RbTaS3 (Pna21) by r2SCAN+rVV10 → ΔEf -1.3 eV per atom
triclinic K3Na3NO2Br5 (#1), compare: mixture by RPBE against the same mixture → RPBE energy relative to the mixture of competing phases 24 meV/atom
monoclinic mercury(II) bromide iodide (HgIBr) (#4) by DFT-HSE06 → calculated band gap 2.9 eV [expt.: HgIBr (alloy, Cmc21): band gap = 2.7 eV (approximate absorption edge from UV-vis diffuse reflectance)]
zircon-type yttrium orthovanadate, temperature: 300 by DFT-r2SCAN → lattice thermal conductivity along the most conductive direction at 300 K (BTE, r2SCAN) 11.45 W m-1 K-1, directionally averaged lattice thermal conductivity κl at 300 K for a monoisotopic composition (Peierls–Boltzmann equation, r2SCAN) 9.21 W m-1 K-1, τ_4ph⁻¹/τ_tot⁻¹ for heat-carrying modes (r2SCAN-BTE, T = 300 K) 8 %, MFP below which phonons contribute 50% of κ_lat at 300 K (r²SCAN, BTE) 23.5 nm, r2SCAN phonon thermal conductivity in the a direction at 300 K from Boltzmann transport theory 8.08 W m-1 K-1, lattice thermal conductivity along the b axis at 300 K (BTE, r2SCAN) 8.08 W m-1 K-1 [expt.: thermal conductivity = 8.9 W/(m K) (in the basal plane, 295 K, quasi-one-dimensional flash method)]
hexagonal ordered Hf0.5Zr0.5S (#187), no spin by DFT-r2SCAN → shear modulus of elasticity 97 GPa, Young's modulus 239 GPa
orthorhombic Rh2CaB2 (#70) by DFT-r2SCAN → solar absorptance of a flat surface 50 %, negative of the ratio of the real to the imaginary part of the permittivity at 800 nm 0.00, optical reflectance for 800 nm light 47 %, visible light transmittance of a film 10 nm thick 23 %, difference in reflectivity between polarization directions at a wavelength of 800 nm 16 points
orthorhombic Hg2CuS2I (#36) by r2SCAN with spin-orbit coupling → Eg (r2SCAN+SOC) 0.09 eV
H-lanthanum borate by r2SCAN, of the electrons alone, at long wavelengths → refractive index 1.867, birefringence 0.149 [expt.: LaBO3 (Pnma): refractive index = 1.856 (at 589 nm, middle principal value)]
tetragonal InThLa2 (#123) by DFT-PBEsol → ω_log 7.2 meV, intrinsic London penetration depth 74 nm, clean-limit coherence length 21 nm, superconducting gap variation over the Fermi surface 24 %, electron–phonon coupling constant times mean square phonon energy 93 meV², clean-limit depairing current density 89 MA/cm²
FeOsCl8 (C2/c) by DFT-r2SCAN → V/N 25 Å³/atom
FeVO4 (I41md) by DFT-r2SCAN → theoretical density 4.75 g cm⁻³, E_coh 5.53 eV per atom [expt.: FeVO4 (P-1): density = 3650 kg/m³]
NaCl-type cesium chloride by DFT-r2SCAN → theoretical density 3.25 g cm⁻³, E_coh 3.23 eV per atom [expt.: density = 3.23 g/cm³ (halite type, high-temperature phase); CsCl (Pm-3m): cohesive energy = 3.23 eV per atom]